Simulation summary

Formula & Symmetry & Case & Theory & Result & experiment \\
\hline
C10H12N2O8S2 & P-1 & at 1.5 GPa & r2SCAN+D3(BJ) & unit-cell edge length a 6.745 Å; unit-cell parameter b 6.542 Å; c 7.726 Å; calculated density 1.830 g cm⁻³; mean NN distance 1.183 Å; minimum distance from H to its nearest neighbors 1.036 Å & - \\
VCrB$_2$ & Amm2 & pressurized to 10 GPa & r²SCAN & unit-cell edge length a 2.897 Å; unit-cell parameter b 2.937 Å; c 7.815 Å; calculated density 6.221 g cm⁻³; mean NN distance 1.961 Å; minimum distance from V to its nearest neighbors 2.166 Å & - \\
NbNi$_3$ & Pmmn & - & OFR2 & unit-cell edge length a 4.201 Å; unit-cell parameter b 5.054 Å; c 4.501 Å & a = 4.25, b = 5.11, c = 4.54 Å (diffraction, on the paper's own axes) \\
akimotoite (MgSiO3) & R-3 & - & r²SCAN & unit-cell edge length a 4.731 Å; c 13.56 Å; calculated density 3.805 g cm⁻³; mean NN distance 1.810 Å; minimum distance from Mg to its nearest neighbors 1.992 Å; longest Mg–neighbour distance in the first coordination sphere 2.171 Å & a = 4.729, c = 13.559 Å (diffraction), density = 3.81 g/cm³ (ilmenite) \\
In$_2$PSb & P$\bar{4}$m2 & pressurized to 6 GPa & r²SCAN & unit-cell edge length a 5.369 Å; c 3.107 Å; calculated density 7.088 g cm⁻³; mean NN distance 2.766 Å; minimum distance from In to its nearest neighbors 2.711 Å; longest In–neighbour distance in the first coordination sphere 3.306 Å & - \\
FeSi-type RuSi & P213 & Te substituting for Si, 1 in 16 & r²SCAN & unit-cell edge length a 4.746 Å; average of the 13 shortest interatomic distances from the doping site 2.822 Å; relative change in volume per atom 2.611 % & - \\
antifluorite K$_2$Se & - & - & vdW-DF2 & unit-cell edge length a 7.795 Å & a = 7.692 Å (antifluorite) \\
In$_2$AsN & P4/mmm & pressurized to 2 GPa & r²SCAN & unit-cell edge length a 3.700 Å; c 5.196 Å; calculated density 7.438 g cm⁻³; mean NN distance 2.598 Å; minimum distance from In to its nearest neighbors 2.598 Å; longest In–neighbour distance in the first coordination sphere 2.616 Å & - \\
LaLuO3 & P3m1 & - & r²SCAN & unit-cell edge length a 3.766 Å; c 5.945 Å; calculated density 8.229 g cm⁻³; mean NN distance 2.289 Å; shortest interatomic distance d$_{min}$ 2.164 Å & - \\
Lu$_3$Ru$_2$Al & P4/mmm & (001) biaxial strain, ε = -2.4% & r²SCAN & unit-cell edge length a 3.301 Å; c 10.51 Å; calculated density 10.93 g cm⁻³; mean NN distance 2.868 Å; minimum distance from Ru to its nearest neighbors 2.813 Å; longest Ru–neighbour distance in the first coordination sphere 2.890 Å & - \\
GeSiO$_4$ & P2$_1$/c & - & r²SCAN & unit-cell edge length a 5.101 Å; unit-cell parameter b 4.307 Å; c 5.101 Å; calculated density 5.348 g cm⁻³; mean NN distance 1.782 Å; cell angle beta (conventional cell) 114.1 deg & - \\
Pt$_3$Se & Cmcm & pressurized to 4 GPa & r²SCAN & unit-cell edge length a 8.868 Å; unit-cell parameter b 5.335 Å; c 5.578 Å; calculated density 16.72 g cm⁻³; mean NN distance 2.494 Å; minimum distance from Se to its nearest neighbors 2.460 Å & - \\
Ti$_4$NiCu$_3$ & Pmm2 & - & r²SCAN & unit-cell edge length a 3.080 Å; unit-cell parameter b 6.170 Å; c 5.871 Å; calculated density 6.560 g cm⁻³; mean NN distance 2.548 Å; average distance between Ti and its 14 nearest neighbours 2.840 Å & - \\
Ag2ZnSiS4 & Pc & - & HSE06 & unit-cell edge length a 6.438 Å; unit-cell parameter b 6.599 Å; c 10.20 Å; calculated density 4.302 g cm⁻³; mean NN distance 2.261 Å; cell angle beta (conventional cell) 128.8 deg & density = 4.366 g/cm³ (monoclinic, calculated from X-ray cell) \\
Zr2SSeTe2 & P3m1 & - & r2SCAN+D3(BJ) & unit-cell edge length a 3.854 Å; c 12.84 Å; calculated density 5.518 g cm⁻³; mean NN distance 2.717 Å; minimum distance from Zr to its nearest neighbors 2.563 Å; longest Zr–neighbour distance in the first coordination sphere 2.906 Å & - \\
anti-rutile Ti$_2$N & - & - & r²SCAN & unit-cell edge length a 4.935 Å; c 3.023 Å; calculated density 4.951 g cm⁻³; mean NN distance 2.072 Å & a = 4.945, c = 3.034 Å (rutile), density = 4.91 g/cm³ (X-ray density) \\